## Sn(100) in contact with Pb-ended PbTiO3(100)
r²SCAN+rVV10 results
remark: this method failed a lab check: a work of adhesion's change between two substrates
separation work: 0.46 J m⁻²
adhesion work (no more than twice the surface energy of the metal): 0.46 J m⁻²
wetting angle: 103 °

## triclinic GaAl3CdZnO8 (P-1)
DFT-PBEsol results
formation enthalpy: -2.23 eV/atom

## orthorhombic SrBa2O3 (Immm)
DFT (r2SCAN) results
remark: doubtful
directionally averaged hole effective mass (harmonic mean): 0.974 m0

## tetragonal Li2NaF3 (I4/mmm)
DFT (r2SCAN) results
theoretical electronic band gap: 6.42 eV

## tetragonal Sn2ScY2 (P4/mbm)
DFT (r2SCAN) results
rigidity modulus: 46.5 GPa
Young's modulus (Y): 114 GPa
Poisson's coefficient ν: 0.23
density: 5.68 g/cc
inverse volume compressibility: 71.1 GPa
A^U: 0.32

## rhombohedral Pb2NaKCl6 (R3)
r²SCAN+rVV10 results
size of the Na NMR quadrupolar coupling CQ: 0.429 MHz
highest nuclear quadrupole resonance frequency of sodium: 0.215 MHz

## cubic InTa6Sb (Pm-3)
DFT (r2SCAN) results
ε′(633 nm): 4.8
imaginary part of the relative permittivity at 633 nm: 28

## La3Rh2Ag2Ge4 (Immm)
DFT (r2SCAN) results
N_5d(EF) of La in states/(eV·La atom): 1.00
N_4f(EF) of La in states/(eV·La atom): 0.094
N_4d(EF) of Rh in states/(eV·Rh atom): 0.50
N_4d(EF) of Ag in states/(eV·Ag atom): 0.068
N_4s(EF) of Ge in states/(eV·Ge atom): 0.034
N_4p(EF) of Ge in states/(eV·Ge atom): 0.34

## rhombohedral SnHf6C (R-3)
DFT (r2SCAN) results
position of the reflectivity dip: 460 nm
R_min at the reflectivity dip: 46 %

## triclinic FeCO7S (P-1)
r²SCAN+U+rVV10 results
Pugh's ratio B/G: 1.68
longitudinal wave velocity: 4.11 km s⁻¹
transverse elastic wave velocity vt: 2.37 km s⁻¹
mean sound velocity vm: 2.63 km s⁻¹
ΘD: 339 K
κ_min: 0.92 W m-1 K-1

## ScPd8Sb2 (Immm)
DFT (r2SCAN) results
shortest Pd–Sb distance: 2.67 angstrom
shortest Sc–Pd distance: 2.73 angstrom

## As2Te (P-3m1)
G0W0@r²SCAN results
G0W0 electron lifetime at 2 eV: 9.7 fs
electron λ_inel (2 eV, G₀W₀): 12.0 nm
electron λ_inel (5 eV, G₀W₀): 2.2 nm
G0W0 quasiparticle lifetime of holes 2 eV below the Fermi level: 7.5 fs
G0W0 hole inelastic mean free path at 2 eV: 9.8 nm

## Tl2SeI2Br4 (I4/m)
r²SCAN+rVV10 results
principal EFG component Vzz at the Tl site: 0.78 ×10²¹ V/m²
EFG asymmetry (Tl): 0.00
principal EFG component Vzz at the Se site: -9.59 ×10²¹ V/m²
EFG asymmetry (Se): 0.00
principal EFG component Vzz at the I site: 63.9 ×10²¹ V/m²
EFG asymmetry (I): 0.00

## tetragonal Al3MgSr (I-4m2)
DFT (r2SCAN) results
formation enthalpy: -0.23 eV/atom

## monoclinic GaZnAgS3 (Cm), samarium incorporated on the silver sublattice
hybrid DFT (HSE06) results
remark: further charges may be stable; 4f levels left out
(+2/0) charge transition level above the VBM: 1.61 eV
(+2/0) charge transition level below the CBM: 0.32 eV

## tetragonal Zn2GeSiAs4 (I-4)
DFT (r2SCAN) results
maximum phonon wavenumber: 399 cm-1
highest zone-centre LO frequency: 391 cm-1
mean phonon frequency: 196 cm-1
Debye temperature from the first moment of the phonon density of states: 376 K
largest phonon band gap: 96 cm-1
ZPE: 36.4 meV/atom

## tetragonal AlGa2Cu9 (P4/mmm)
DFT (r2SCAN) results
bulk modulus: 150 GPa

## tetragonal Zr3AcBa2AsO8 (P4/nmm), hydrogen interstitial
the study of a defect in HSE06 (with r²SCAN's lattice and size correction) results
donor level below the CBM (HSE06): 0.71 eV
acceptor transition level of the defect above the valence band maximum (HSE06): 1.12 eV
min(ET − EV, EC − ET) for the deepest defect level in HSE06: 0.71 eV
formation energy of interstitial H⁺ at the valence band maximum (HSE06, relative to H2 gas): 0.45 eV

## trigonal yttrium oxyselenide (Y2O2Se) (P-3m1)
DFT (r2SCAN) results
rigidity modulus: 67.5 GPa
Young's modulus (Y): 170 GPa
Poisson's coefficient ν: 0.26
density: 5.54 g/cc
inverse volume compressibility: 118 GPa
A^U: 0.10

## monoclinic CsOH·3H2O (P21/c), lithium interstitial
DD-RSH-CAM results
remark: further charges may be stable
(+1/0) charge transition level above the VBM: 8.49 eV
(+1/0) charge transition level below the CBM: 1.04 eV

## cubic Al(110)/rhombohedral Ba2BiSbO6(10-14) junction, lattice match 2
r²SCAN+rVV10 results
remark: this method failed a lab check: work of separation
ideal work of separation (W_sep): 1.92 J m⁻²

## Ti3Ir (Fm-3m), neutral Ti vacancy (next to 8 Ti), 32-atom cell, Ir-rich
PET-OMAD-S (machine-learned potential) results
energy of formation: -0.31 eV

## Y2ScSe4 (Imma)
r²SCAN+rVV10 results
shortest Sc–Se distance: 2.70 angstrom
shortest Y–Se distance: 2.82 angstrom

## InxGa1−xAs (x = 0.875)/InxAl1−xP (x = 0.8125) heterojunction, coherently strained to (001)-oriented In0.75Al0.25As
HSE06 + spin-orbit coupling results
conduction band offset ΔEc (positive if lower in the first layer): 0.704 eV
valence band offset ΔEv (positive if lower in the second layer): 0.418 eV
theoretical energy gap of the first layer: 0.353 eV
theoretical energy gap of the second layer: 1.47 eV

## tetragonal ZrO2(001)/cubic Ca3BiN(100)
r²SCAN+rVV10 with HSE06 band edges results
valence band offset ΔEv (positive if lower in the substrate): -4.82 eV
conduction band offset ΔEc (positive if lower in the substrate): 0.16 eV

## monoclinic CrYO4F (C2/m)
DFT (r2SCAN) results
bulk modulus: 77 GPa

## spinel V2MgO4, +3% biaxial strain in the (001) plane, other dimensions held
DFT (r2SCAN) results
remark: not the ground state
magnetic moment: 0.57 μB per atom

## orthorhombic VNbHf (Imma)
DFT (r2SCAN) results
DOS at the Fermi level: 1.23 per eV per atom

## aluminium cyclohexaphosphate (aluminum metaphosphate)
DFT (r2SCAN) results
electronic part of the relative permittivity (εel): 2.21
ionic dielectric constant: 2.08
optical index n: 1.49
optical birefringence: 0.020
sub-bandgap reflectance: 0.038
electronic polarisability: 12.5 Å³ per formula unit
expt.: AlP3O9 (I-43d): refractive index 1.545 (powder, at 589 nm, grain immersion)

## monoclinic AuRhSr2 (P21/m)
DFT (r2SCAN) results
DOS at EF with SOC: 0.29 per eV per atom

## trigonal HfTeSe (P3m1)
r²SCAN+rVV10 results
lightness in the CIE L*a*b* color space: 75
colour parameter a*: -1
colour coordinate b*: 27
CIELAB chroma C*: 27

## hexagonal NbSnSe2 (P-6m2)
DFT (r2SCAN) results
density: 6.46 g/cc
energy above the convex hull of competing phases: 24 meV/atom
Fermi-level density of states: 0.31 per eV per atom